[r2SCAN+U shifted to the HSE06 gap] LiBaCeCl6 (P-31c): long-wavelength refractive index = 1.60, ion-clamped dielectric constant = 2.57, refractive index at 589 nm = 1.62, static electronic birefringence = 0.011, Δn(589 nm) = 0.012, Abbe number = 60
[r2SCAN shifted to the HSE06 gap] TbHP4O12 (P21/c): long-wavelength refractive index = 1.58, ion-clamped dielectric constant = 2.49, refractive index at 589 nm = 1.59, static electronic birefringence = 0.012, Δn(589 nm) = 0.013, Abbe number = 80
[r2SCAN shifted to the HSE06 gap] ordered Ba0.25Sr0.75BiO3 (P1): long-wavelength refractive index = 2.53, ion-clamped dielectric constant = 6.39, refractive index at 589 nm = 4.65, static electronic birefringence = 0.066, Δn(589 nm) = 0.626, direct absorption onset at α = 1 μm⁻¹ = 1.99 eV
[r2SCAN shifted to the HSE06 gap] Na3AgPu2S6 (C2/m): long-wavelength refractive index = 2.69, ion-clamped dielectric constant = 7.26, refractive index at 589 nm = 2.42, static electronic birefringence = 0.570, Δn(589 nm) = 0.669, direct absorption onset at α = 1 μm⁻¹ = 1.36 eV
[r2SCAN shifted to the HSE06 gap] cotunnite-type ThO2: long-wavelength refractive index = 2.14, ion-clamped dielectric constant = 4.59, refractive index at 589 nm = 2.18, static electronic birefringence = 0.022, Δn(589 nm) = 0.025, Abbe number = 43; vs experimental value: ThO2 (Fm-3m): refractive index 2.105 (single crystal, at 589.3 nm, immersion), electronic permittivity 4.7 (295 K, infrared ellipsometry)
[r2SCAN+rVV10 shifted to the HSE06 gap] KLiPbO2 (C2/m): long-wavelength refractive index = 2.00, ion-clamped dielectric constant = 3.98, refractive index at 589 nm = 2.09, static electronic birefringence = 0.128, Δn(589 nm) = 0.157, Abbe number = 14
[r2SCAN+U shifted to the HSE06 gap] Tl2FeP2O6 (C2/m): long-wavelength refractive index = 2.04, ion-clamped dielectric constant = 4.16, refractive index at 589 nm = 2.09, static electronic birefringence = 0.023, Δn(589 nm) = 0.020, Abbe number = 27
[r2SCAN shifted to the HSE06 gap] Mg9Si5 (R32): long-wavelength refractive index = 5.03, ion-clamped dielectric constant = 25.3, refractive index at 589 nm = 5.91, static electronic birefringence = 0.146, Δn(589 nm) = 0.749, direct absorption onset at α = 1 μm⁻¹ = 0.60 eV
[r2SCAN shifted to the HSE06 gap] Sc2Ti2O5Se2 (I4/mmm): long-wavelength refractive index = 2.59, ion-clamped dielectric constant = 6.70, refractive index at 589 nm = 2.89, static electronic birefringence = 0.089, Δn(589 nm) = 0.063, direct absorption onset at α = 1 μm⁻¹ = 2.25 eV
[r2SCAN+rVV10 shifted to the HSE06 gap] RbMgCd3Sb3 (Pmm2): long-wavelength refractive index = 3.48, ion-clamped dielectric constant = 12.1, refractive index at 589 nm = 4.52, static electronic birefringence = 0.133, Δn(589 nm) = 0.192, direct absorption onset at α = 1 μm⁻¹ = 1.37 eV
[r2SCAN+rVV10 shifted to the HSE06 gap] C6H6BBrO2 (P-1): long-wavelength refractive index = 1.77, ion-clamped dielectric constant = 3.14, refractive index at 589 nm = 1.82, static electronic birefringence = 0.396, Δn(589 nm) = 0.441, Abbe number = 24
[r2SCAN+rVV10 shifted to the HSE06 gap] CsCuZrBr6 (C2): long-wavelength refractive index = 1.91, ion-clamped dielectric constant = 3.65, refractive index at 589 nm = 2.01, static electronic birefringence = 0.090, Δn(589 nm) = 0.156, Abbe number = 10